Computed values

[PET-MAD, harmonic (on a structure that the potential relaxed and DFT didn't)] Li3BN2 in C2/m: lowest optical phonon at Γ (negative if imaginary) by a learned potential = 32 cm⁻¹, highest phonon at Γ without the LO shift by a learned potential = 1696 cm⁻¹, lowest phonon among the waves that double the cell (negative if imaginary) by a learned potential = -111 cm⁻¹, most imaginary phonon (negative, or 0 if there is none) by a learned potential = -111 cm⁻¹, top of the phonon spectrum by a learned potential = 1798 cm⁻¹
[optB86b-vdW] SnP2Se6 in No. 146: exfoliation energy = 21.6 meV/Å²
[GGA-PBEsol] KLaHf2O6 in No. 225 (remark: doubtful): hole mass (harmonic mean over directions) = 1.330 m_e
[r²SCAN] ReIr3B2 in No. 139: density = 17.41 g/cm³, energy above competing phases = 731 meV/atom, cohesive energy = 6.44 eV/atom, states at Fermi level = 0.69 per eV per atom
[r²SCAN+rVV10] ordered Sn0.5Ge0.5S in No. 26: density = 4.68 g/cm³, energy above competing phases = 20 meV/atom, cohesive energy = 3.81 eV/atom
[r²SCAN] Na3BiO4 in No. 13: change of the mean refractive index with pressure = -0.94 10⁻³ per GPa, largest stress-optic coefficient = 6.62 per TPa, largest acousto-optic figure of merit for longitudinal sound = 3.50 10⁻¹⁵ s³/kg, largest Brillouin figure n⁷p²/ρv = 11.5 10⁻⁹ m² s/kg
[PBEsol+DMFT at 600 K, paramagnetic] FeF4 in No. 136, double counting: following, kelvin: 600: paramagnet's gap by DMFT = 0.5 eV, paramagnet's largest lasting local moment along one axis by DMFT = 3.9 μB, largest instantaneous local moment along one axis by DMFT = 4.00 μB
[r²SCAN+rVV10] Rb2PtZn in No. 164: formation energy = -0.10 eV/atom
[self-consistent phonons (a learned potential corrected by r²SCAN, on DFT's structure as the potential relaxed it when warm)] orthorhombic BaCu2Se2, temperature: 300: lowest static frequency in the superlattice at 300 K by SCPH in a potential corrected to r2SCAN = 28 cm⁻¹, static frequency of the softest mode that doubles the cell at 300 K by SCPH in a potential corrected to r2SCAN = 28 cm⁻¹, static frequency of the lowest optical mode at Γ at 300 K by SCPH in a potential corrected to r2SCAN = 41 cm⁻¹, anharmonicity σ at 300 K by SCPH in a potential corrected to r2SCAN = 0.38, volume at 300 K by SCPH in a potential corrected to r2SCAN = 22.10 Å³ per atom, vibrational free energy at 300 K by SCPH in a potential corrected to r2SCAN = -51.4 meV per atom; vs measured: volume 21.75 Å³/atom (diffraction)
[GGA-PBEsol] ordered Ge0.25Si0.75 in No. 156, -1.5% [0001] uniaxial strain: bulk modulus = 92 GPa
[GGA-PBEsol] tetragonal GeO2, -3.6% isotropic strain within the (001) plane: shear modulus (Hill average) = 141.7 GPa, Young's modulus (Hill average) = 366.8 GPa, elastic constant C11 = 379.8 GPa, elastic constant C12 = 274.2 GPa, elastic constant C13 = 213.2 GPa; vs measured: unstrained GeO2 (P42/mnm): C12 188.2 GPa (single crystal, ultrasonics); unstrained GeO2 (rutile structure, P42/mnm): C11 337.2 GPa (298 K), C13 187.4 GPa (298 K); unstrained GeO2 (rutile, P42/mnm): shear modulus 150.9 GPa (293 K, Hill average of single-crystal elastic constants, ultrasonic pulse); unstrained GeO2 (tetragonal, P42/mnm): Young's modulus 378 GPa (isotropic average)
[r²SCAN+rVV10] LuOCl in No. 166, temperature: 300: mean lattice thermal conductivity with one isotope of each element at 300 K by the Boltzmann equation in r2SCAN = 12.60 W/(m K), share of the heat-carrying phonons' scattering that is by four-phonon collisions at 300 K by the Boltzmann equation in r2SCAN = 4 %, free path beyond which half of the heat is carried at 300 K by the Boltzmann equation in r2SCAN = 42.1 nm